First-principles data

Task: estimate the r2SCAN+rVV10 result for Rb$_{2}$PtTe$_{2}$ (No. 71) (temp. 300 K).
Answer: median speed of the phonons responsible for heat conduction along the easiest heat-flow direction 2.0 km/s and τ$_{median}$ of heat carriers along the axis of largest κ 10 ps

Q: What does DFT (r2SCAN) give for BaAg4In6 (P-6m2)?
A: The plasma frequency is 4.48 eV, the root mean square (RMS) electron velocity on the Fermi surface is 7.41 ×10⁵ m/s, the ρ·λ is 20.1 ×10⁻¹⁶ Ω m², the plasma frequency along the direction where it is lowest is 4.11 eV, the highest plasma frequency ω$_{p}$ in any direction is 5.14 eV and the ρλ product along the best axis is 16.5 ×10⁻¹⁶ Ω m².

Task: estimate the hybrid DFT (HSE06) result for YLuNbAsO$_{8}$ (No. 119).
Answer: computed lowest direct bandgap 5.852 eV

Q: What does DFT (r2SCAN) give for Th7Co3 (P63mc)?
A: The G is 22.8 GPa, the E-modulus is 62.0 GPa, the Poisson ratio is 0.36, the density is 11.8 g/cm³, the hydrostatic bulk modulus is 73.7 GPa and the universal anisotropy index A^U is 0.14.

Task: estimate the DFT (r2SCAN) result for ScInAlN$_{3}$ (No. 156) ([1$\bar{1}$00] axis strained uniaxially by -1.5%).
Answer: lowest Γ-point phonon frequency excluding acoustic modes (imaginary reported as negative) 134.2 1/cm, isotropic average of the lattice thermal conductivity tensor at 300 K 9.479 W/(m K), κ$_{L}$ (⊥ c, 300 K) 9.962 W/(m K), lattice thermal conductivity in the c direction at 300 K 8.511 W/(m K) and κ$_{l}$,avg (300 K, no isotope scattering) 9.484 W/(m K)

Q: What does HSE06+SOC give for InAs/InAs0.3125P0.6875 on GaSb(001)?
A: The CBO (InAs$_{0.3125}$P$_{0.6875}$ − InAs) is 0.320 eV, the VBO (InAs − InAs$_{0.3125}$P$_{0.6875}$) is 0.143 eV, the computed energy gap of InAs is 0.263 eV and the computed energy gap of InAs$_{0.3125}$P$_{0.6875}$ is 0.725 eV.

Task: estimate the r2SCAN+rVV10 with HSE06 band edges result for a Li$_\text{Zn}$ center in ordered Cd$_{0.5}$Zn$_{0.5}$Se (No. 115).
Answer: E(-/0) - E$_{VBM}$ 0.08 eV and E$_{CBM}$ - E(-/0) 1.76 eV

Q: What does r2SCAN+rVV10 with HSE06 band edges give for Sb (0001)/NaF (001)?
A: The n-type Schottky barrier is 4.59 eV.

Q: What does r2SCAN+DMFT at 600 K, paramagnetic give for V$_{2}$Cr$_{4}$Ga$_{3}$N$_{3}$ (No. 63) (double counting: following, bands: r2scan, kelvin: 600)?
A: The band gap of the paramagnetic state from DMFT is 0.0 eV and the largest single-axis instantaneous local moment from dynamical mean-field theory is 2.53 μ_B.

Q: What does DFT-LDA give for a Sr$_\text{K}$ center in K$_{2}$NaZnF$_{6}$ (No. 87) (1 in every 6 substituted) (remark: doubtful: it includes the strain energy of another functional's geometry)?
A: The substitution energy E$_{sub}$ is -6.25 eV.

Q: What does r2SCAN+rVV10 give for β-Ta$_{2}$N (10$\bar{1}$0)/orthorhombic LiB$_{3}$O$_{5}$ (100) (remark: this method failed a lab check: work of separation)?
A: The separation work is 1.20 J/m^2.

Q: What does r2SCAN+SOC give for SrMgSi (No. 62) (remark: The undoped crystal's own electrons and holes change the coefficient by 10 μV/K or more up to 10¹⁸ per cm³ at 300 K, up to 10¹⁹ at 600 K and up to 10²⁰ at 900 K, and the second set's often at heavier doping and lower temperature too. Those values, of which some even have their sign reversed, hang on the gap, and on giving electrons and holes the same relaxation time. r2SCAN usually makes a gap too narrow. HSE06 gives these bands a gap of 0.35 eV)?
A: The σ/τ at zero doping and T = 300 K is 0.019 ×10¹⁸ per Ω m s, the σ/τ at zero doping and T = 600 K is 0.55 ×10¹⁸ per Ω m s and the σ/τ at zero doping and T = 900 K is 2.2 ×10¹⁸ per Ω m s.

Q: What does r2SCAN+SOC give for Ba$_{2}$LuFeO$_{6}$ (No. 225)?
A: The orbital moment μ$_{L}$ of O with magnetisation parallel to [1 1 $\bar{1}$] is 0.002 μ_B and the orbital moment μ$_{L}$ of O with magnetisation parallel to [1 $\bar{1}$ 0] is 0.002 μ_B.

Q: What does r2SCAN+U shifted to the HSE06 gap give for SmMn(SeO$_{3}$)$_{2}$Cl (No. 2) (remark: 4f levels left out)?
A: The photon energy hν at the 1 per micron onset of direct absorption is 5.09 eV, the computed blueshift of the absorption onset from the bandgap is 0.31 eV, the photon energy hν at the 10 per micron onset of direct absorption is 5.88 eV, the coefficient of direct absorption for 589 nm light is 0.00 per μm and the ideal solar cell efficiency for a 0.5 μm thick absorber with direct absorption only is 0.0 %.

Task: estimate the DFT (r2SCAN) result for a random solid solution of La$_{x}$Sr$_{1-x}$Rh$_{2}$Ge$_{2}$ (x = 0.75) (No. 139).
Answer: mean atomic volume 18.8 Å3/atom

Q: What does DFT (r2SCAN) give for ZnTeO$_{4}$ (No. 13)?
A: The E$_{hull}$ is 0.0 meV per atom, the E$_{coh}$ per atom is 3.77 eV per atom, the density is 6.38 g/cm³ and the E$_{form}$ (SOC) is -1.240 eV per atom.

Q: What does DFT (r2SCAN) give for PbYbF$_{5}$ (No. 15)?
A: The onset of opposite-spin states below the top of the valence band is 0.53 eV and the conduction band edge splitting ΔE$_{c}$ between spin channels is 3.88 eV.

Task: estimate the r2SCAN+rVV10 result for C$_{8}$H$_{13}$NO$_{6}$ (No. 4).
Answer: carbon 2p occupation number per atom 2.7, occupied C 2p band centre relative to the VBM -5.03 eV, hydrogen 1s occupation number per atom 0.6, occupied H 1s band centre relative to the VBM -5.15 eV, oxygen 2p occupation number per atom 4.5 and occupied O 2p band centre relative to the VBM -3.59 eV

Task: estimate the PBEsol+DMFT at 600 K with a fixed double counting, paramagnetic result for Zr3Fe3Ga2Si (P-62m) (double counting: fixed, bands: pbesol, kelvin: 600).
Answer: band gap of the paramagnetic state from DMFT 0.0 eV, ratio of the DMFT effective mass to the band mass 2.10, linear specific-heat coefficient γ (DMFT, per f.u.) 35.8 mJ/(mol K²), largest long-lived local moment of the paramagnet along a single axis from dynamical mean-field theory 0.88 μ_B and largest single-axis instantaneous local moment from dynamical mean-field theory 1.98 μ_B

Task: estimate the r2SCAN+rVV10 result for orthorhombic LaOS (201)/cubic RbI (110).
Answer: separation work 0.45 J/m^2, closest atomic contact across the interface 2.66 Å and interface dipole 0.17 eV

Q: What does DFT (r2SCAN) give for an Y$_{2}$Pt$_{6}$Al(110) slab (No. 12) (top layer Pt, then Y)?
A: The outward shift δz of outer Pt atoms with respect to mid-slab is -0.08 Å.

Q: What does mBEEF give for Ba$_{2}$Mg$_{2}$ScBi$_{4}$ (No. 12) (remark: doubtful: it includes the strain energy of another functional's geometry)?
A: The E$_{form}$ is -0.75 eV per atom.

Task: estimate the r2SCAN+rVV10 with HSE06 band edges result for a Te$_\text{i}$ center in Mg$_{2}$HgTe$_{3}$ (No. 9) (remark: further charges may be stable).
Answer: number of singly occupied orbitals in the +3 charge state 1, number of singly occupied orbitals in the +2 charge state 0.00 and number of singly occupied orbitals in the 0 charge state 0.00

Q: What does a Pourbaix diagram (r2SCAN, with tabulated energies of ions and oxides) give for Cs3TiS3 (Cmce) (pH: 7)?
A: The ΔG$_{pbx}$ (pH 7, 0 V) is 0.66 eV per atom, the fraction of atoms, not counting oxygen and hydrogen, that pass into solution or the gas phase at pH 7 and a potential of 0 V is 86 % and the volume of oxygen-bearing solid decomposition products relative to the original volume at 0 V and pH 7 is 0.1.